r2SCAN+rVV10 predicts that wurtzite ZnTe [P63mc] has an isochoric molar heat capacity at 50 K of 20.6 J/(mol K), an isochoric molar heat capacity at 100 K of 37.0 J/(mol K), an isochoric molar heat capacity at 200 K of 46.0 J/(mol K), an isochoric molar heat capacity at 298 K of 48.0 J/(mol K), an isochoric molar heat capacity at 600 K of 49.4 J/(mol K) and an isochoric molar heat capacity at 1000 K of 49.8 J/(mol K). In the lab, ZnTe (cubic, F-43m) shows a heat capacity of 51 J/(mol K) (300 K). r2SCAN predicts that YCu2GaAl [P4/nmm] has a distance to the convex hull of 13 meV/atom, a cohesive energy (E_coh) of 4.16 eV/atom, a DOS at E_F of 0.47 per eV per atom, an unenhanced Sommerfeld coefficient γ of 5.50 mJ/(mol K²) and a crystallographic density D_x of 6.14 g/cm3. r2SCAN+rVV10 predicts that Ba3Pd2Bi4 [C2/m] has a distance to the convex hull of 45 meV/atom, a cohesive energy (E_coh) of 3.70 eV/atom, a DOS at E_F of 0.44 per eV per atom, an unenhanced Sommerfeld coefficient γ of 9.45 mJ/(mol K²), a crystallographic density D_x of 8.55 g/cm3 and an energy of formation including the spin-orbit interaction of -0.831 eV/atom. PBEsol+DMFT gives Nb4CoIr3 [Pm] a γ of 10.296 mJ/(mol K²). r2SCAN predicts that ScSn4Ti6 [R-3m, rhombohedral] has a distance to the convex hull of 0.0 meV/atom, a cohesive energy (E_coh) of 4.56 eV/atom, a DOS at E_F of 0.70 per eV per atom, an unenhanced Sommerfeld coefficient γ of 18.3 mJ/(mol K²), a crystallographic density D_x of 6.17 g/cm3 and an energy of formation including the spin-orbit interaction of -0.456 eV/atom. r2SCAN+rVV10, harmonic, at constant volume predicts that Be8SnTe10 [P2221, orthorhombic] has a C_v (r2SCAN, harmonic, T = 298 K) of 405 J/(mol K). PBEsol gives B2 ScCu [Pm-3m] a heat capacity C_p at 300 K of 49.58 J/(mol K) and an entropy (298.15 K) of 74.04 J/(mol K). PBEsol+DMFT predicts that Co8NiPd [Pmmm, orthorhombic] (1/1 SL) has a γ of 154.7 mJ/(mol K²). r2SCAN gives MgScZn [P-62m, hexagonal] a distance to the convex hull of 26 meV/atom, a cohesive energy (E_coh) of 2.65 eV/atom, a DOS at E_F of 0.52 per eV per atom, an unenhanced Sommerfeld coefficient γ of 3.72 mJ/(mol K²) and a crystallographic density D_x of 3.78 g/cm3. r2SCAN gives LaMgYZn [F-43m, cubic] a distance to the convex hull of 73 meV/atom, a cohesive energy (E_coh) of 2.99 eV/atom, a DOS at E_F of 1.10 per eV per atom, an unenhanced Sommerfeld coefficient γ of 10.40 mJ/(mol K²) and a crystallographic density D_x of 4.91 g/cm3. r2SCAN predicts that NaLiS [P4/nmm] has a phonon entropy S_ph(50 K) of 4.2 J/(mol K), a phonon entropy S_ph(100 K) of 20.1 J/(mol K), a phonon entropy S_ph(200 K) of 52.5 J/(mol K), a phonon entropy S_ph(298 K) of 77.4 J/(mol K), a phonon entropy S_ph(600 K) of 126.0 J/(mol K) and a phonon entropy S_ph(1000 K) of 163.5 J/(mol K). r2SCAN gives La4PdPt3 [Pmm2, orthorhombic] a distance to the convex hull of 0.0 meV/atom, a cohesive energy (E_coh) of 5.78 eV/atom, a DOS at E_F of 0.73 per eV per atom, an unenhanced Sommerfeld coefficient γ of 13.68 mJ/(mol K²), a crystallographic density D_x of 10.21 g/cm3 and an energy of formation including the spin-orbit interaction of -1.142 eV/atom. PBEsol+DMFT gives Cu3Au-type Ni3Sn a γ of 9.112 mJ/(mol K²). In the lab, Ni3Sn (P63/mmc) shows a Sommerfeld coefficient of 9 mJ/(mol K²) (from the heat capacity, on a polycrystal). r2SCAN+U predicts that B2NiO6Pt [R-3, rhombohedral] has a phonon entropy S_ph(50 K) of 4 J/(mol K), a phonon entropy S_ph(100 K) of 23 J/(mol K), a phonon entropy S_ph(200 K) of 76 J/(mol K), a phonon entropy S_ph(298 K) of 128 J/(mol K), a phonon entropy S_ph(600 K) of 255 J/(mol K) and a phonon entropy S_ph(1000 K) of 368 J/(mol K). r2SCAN+rVV10 gives amorphous Al0.81Ta0.07Hf0.06La0.06O1.6 (remark: a learned potential made the glass) a S_vib(300 K) of 1.79 k_B per atom and a zero-point energy of 85.6 meV/atom. r2SCAN predicts that Pt5V4Zn [P4/mmm, tetragonal] has a distance to the convex hull of 30 meV/atom, a cohesive energy (E_coh) of 5.50 eV/atom, a DOS at E_F of 0.64 per eV per atom, an unenhanced Sommerfeld coefficient γ of 15.2 mJ/(mol K²), a crystallographic density D_x of 14.53 g/cm3 and an energy of formation including the spin-orbit interaction of -0.630 eV/atom.